Simulation summary

monoclinic yttrium bismuth oxide (Y3BiO3) (space group No. 12), Mg atom occupying an Y lattice site (Mg(Y)), most favourable growth environment for this defect, position 4i, (x, y, z) = (0.13, 0, 0.9) / r²SCAN with HSE06 band edges (remark: further charges may be stable) / E_form (E_F at midgap): 0.13 eV
rhombohedral lead zirconium titanium oxide (Pb2ZrTiO6) (space group No. 160), Ni atom occupying a Ti lattice site (Ni(Ti)) / r²SCAN with HSE06 band edges / ZPL position for electron capture by a center of charge -1: 2.78 eV / Franck–Condon shift for electron capture at charge -1: 1.05 eV / average vibrational quantum for electron capture by a centre of charge -1: 69 meV / PL peak position for radiative electron capture by the -1 charge state: 1.73 eV / PL FWHM (300 K, electron capture, initial charge -1): 0.68 eV
rhombohedral CdIn4P4S (space group No. 160) / PET-OMAD-S (machine-learned potential) / lowest zone-center optical phonon frequency (negative if imaginary): 35.68 cm-1 / lattice thermal conductivity at 300 K, averaged over x, y and z: 21.98 W/(m K) / κ_L perpendicular to c at 300 K: 24.23 W/(m K) / lattice thermal conductivity (κ_xx + κ_yy + κ_zz)/3 at 300 K with one isotope per element: 22.47 W/(m K)
VW3CN3 (space group P3m1) / DFT (PBEsol) / lowest zone-center optical phonon frequency (negative if imaginary): 92.70 cm-1 / ρ_ab (phonon-limited, 300 K): 39.75 μΩ·cm / ρ_ph(300 K) along c: 34.31 μΩ·cm / EPC constant λ: 0.938 / average distance an electron travels between collisions at 300 K: 3.298 nm
BaCuF4 (space group I4/mcm) / r2SCAN meta-GGA / energy offset ΔE to the next same-spin valence band: 0.00 eV
orthorhombic CaCO3 (space group No. 62) / r2SCAN meta-GGA / EFG tensor eigenvalue V_zz for Ca: 2.81 ×10²¹ V/m² / EFG asymmetry parameter η at the Ca site: 0.67 / Ca NQCC (absolute value): 2.77 MHz / maximum calcium nuclear quadrupole resonance (NQR) frequency: 0.565 MHz / EFG tensor eigenvalue V_zz for C: 3.24 ×10²¹ V/m² / EFG asymmetry parameter η at the C site: 0.08 [measured: quadrupole coupling 0.25 MHz (for Ca, give or take 0.05, for ⁴³Ca, by solid-state nuclear magnetic resonance, on powdered pearl and coral)]
monoclinic C12H16CuN4O4 (space group No. 14) / r²SCAN+rVV10 / electron effective mass m_e* along the a direction: 25 mₑ
rhombohedral YNiCuAl intermetallic (space group No. 160) / r2SCAN meta-GGA / V/N: 17.2 Å3/atom
rhombohedral K2Sr(SeO4)2 (space group No. 166) / r2SCAN meta-GGA / in-plane (ab) electron effective mass: 0.51 mₑ / conduction-band effective mass along c: 0.68 mₑ
monoclinic magnesium mercury oxide (MgHgO2) (space group No. 15), (001) face, O-terminated, with MgHg beneath, from the bulk band edges / HSE06 hybrid DFT / CBM depth below vacuum: 3.12 eV
monoclinic palladium iridium telluride (PdIrTe4) (space group No. 10) / r²SCAN+rVV10 / plasma energy: 4.10 eV / root-mean-square Fermi velocity: 7.12 ×10⁵ m/s / bulk resistivity × electron mean free path: 22.0 ×10⁻¹⁶ Ω m² / smallest intraband plasma frequency: 3.24 eV / largest principal plasma frequency: 4.73 eV / ρλ along the most favorable axis: 16.5 ×10⁻¹⁶ Ω m²
hexagonal manganese ruthenium arsenide (MnRuAs) (space group No. 189), (11-21) face, RuAs-terminated, with Mn beneath / r2SCAN meta-GGA / workfunction: 4.57 eV
MgTi2O2(PO4)2 (space group Fdd2) / r2SCAN meta-GGA / m_h* along c: 1.5 mₑ / hole effective mass along the a axis: 5.9 mₑ
PuI2Br6 (space group C2/c) / r²SCAN+rVV10 / V/N: 38.1 Å3/atom
pyrite-type GeN2 (space group Pa-3), As substituting for N, 6.25% As / HSE06 hybrid DFT / unit-cell edge length a: 4.781 angstrom / average distance from the dopant atom to the nearest neighboring atom: 1.769 angstrom / per-atom volume change ΔV/V_0: 8.188 %
NiScTeO6 (space group P42nm) / r²SCAN+U / formation enthalpy: -1.86 eV atom⁻¹